Calculated properties

DyAsSe (Pnma) by r²SCAN (remark: without LO-TO splitting) → highest optical phonon frequency at Γ 200 cm^-1
V2Zr2C3Si (Imm2) by PBEsol (remark: without LO-TO splitting) → highest optical phonon frequency at Γ 646 cm^-1
Zr3N2 (R-3m) by r²SCAN (remark: without LO-TO splitting) → highest optical phonon frequency at Γ 481 cm^-1
wurtzite ZnS, +2.25% shear strain between [1-100] and [0001] by PBEsol (remark: without LO-TO splitting) → highest optical phonon frequency at Γ 338 cm^-1; vs experiment: unstrained ZnS (F-43m): highest zone-centre phonon 277.5 cm⁻¹ (16 K, Raman scattering)
CdSnSeTe (Pmc21), on the lattice of SnGeSeTe by rVV10 (remark: without LO-TO splitting) → highest optical phonon frequency at Γ 157 cm^-1
PbVO2 (R-3m) by SevenNet-l3i5 (machine-learned potential) (remark: without LO-TO splitting) → highest optical phonon frequency at Γ 475 cm^-1
TiTlAuAg2Te4 (P-42m) by MACE-MPA-0 (machine-learned potential) (remark: without LO-TO splitting) → highest optical phonon frequency at Γ 230 cm^-1
CrVMoTaC2 (P4mm) by HSE06 (remark: without LO-TO splitting) → highest optical phonon frequency at Γ 727 cm^-1
C28H22O2S4 (P21/c), at 4 GPa by r2SCAN+D3(BJ) (remark: without LO-TO splitting) → highest optical phonon frequency at Γ 3270 cm^-1
Sn4CaTe5 (Immm) by r2SCAN+rVV10 (remark: without LO-TO splitting) → highest optical phonon frequency at Γ 176 cm^-1
Mg4LaY (F-43m) by WC (remark: without LO-TO splitting) → highest optical phonon frequency at Γ 347 cm^-1
CO2 (I-4m2) by r²SCAN (remark: without LO-TO splitting) → highest optical phonon frequency at Γ 1250 cm^-1; vs experiment: CO2 (alpha-CO2 (cubic), Pa-3): highest zone-centre phonon 2344 cm⁻¹ (film, 65 K, infrared transmission spectroscopy)
AlW (P4/nmm), on the lattice of WSi by PBEsol (remark: without LO-TO splitting) → highest optical phonon frequency at Γ 426 cm^-1
MgHfO3 (R-3) by r²SCAN (remark: without LO-TO splitting) → highest optical phonon frequency at Γ 675 cm^-1
tetragonal perovskite HfSrO3, +0.75% biaxial strain in the (110) plane by r²SCAN (remark: without LO-TO splitting) → highest optical phonon frequency at Γ 817 cm^-1
CuCoWTi (Pmmm), +1% uniaxial strain along [001] by HSE06 (remark: without LO-TO splitting) → highest optical phonon frequency at Γ 344 cm^-1
Sc4P3Bi (Pm-3m) by SOGGA11 (remark: without LO-TO splitting) → highest optical phonon frequency at Γ 318 cm^-1
AlSc3O6 (R-3) by r²SCAN (remark: without LO-TO splitting) → highest optical phonon frequency at Γ 708 cm^-1
TiV2MoS6 (R3) by PBEsol (remark: without LO-TO splitting) → highest optical phonon frequency at Γ 435 cm^-1
CaMg5Se6 (C2/m), +1% biaxial strain in the (100) plane, other dimensions held by PBEsol (remark: without LO-TO splitting) → highest optical phonon frequency at Γ 308 cm^-1
SnScSbTe4 (R3m) by r2SCAN+rVV10 (remark: without LO-TO splitting) → highest optical phonon frequency at Γ 232 cm^-1
Al2Ga2N3P (Cmm2), +0.5% biaxial strain in the (001) plane by PET-MAD-S 1.6 (machine-learned potential) (remark: without LO-TO splitting) → highest optical phonon frequency at Γ 627 cm^-1
Zn2HgMgS4 (P3m1) by PBEsol (remark: without LO-TO splitting) → highest optical phonon frequency at Γ 380 cm^-1
Zn2MgF6 (P-31m) by vdW-DF-cx (remark: without LO-TO splitting) → highest optical phonon frequency at Γ 475 cm^-1
TiSSe (P-3m1) by r2SCAN+D3(BJ) (remark: without LO-TO splitting) → highest optical phonon frequency at Γ 376 cm^-1
NbLuYAsO8 (I-4m2) by PBEsol (remark: without LO-TO splitting) → highest optical phonon frequency at Γ 907 cm^-1
Pb2La2S3OCl2 (Pm) by r²SCAN (remark: without LO-TO splitting) → highest optical phonon frequency at Γ 428 cm^-1
Ga4ZnSr (P6/mmm) by PET-OMAD-S (machine-learned potential) (remark: without LO-TO splitting) → highest optical phonon frequency at Γ 176 cm^-1
Zn5Mo (Cmmm) by r²SCAN (remark: without LO-TO splitting) → highest optical phonon frequency at Γ 236 cm^-1
KClF2 (P63/mmc) by PBEsol (remark: without LO-TO splitting) → highest optical phonon frequency at Γ 589 cm^-1
PbMgCs2S4 (I-42m) by HSE06 (remark: without LO-TO splitting) → highest optical phonon frequency at Γ 334 cm^-1
Ba3Si2B6O16 (P-1) by r²SCAN (remark: without LO-TO splitting) → highest optical phonon frequency at Γ 1384 cm^-1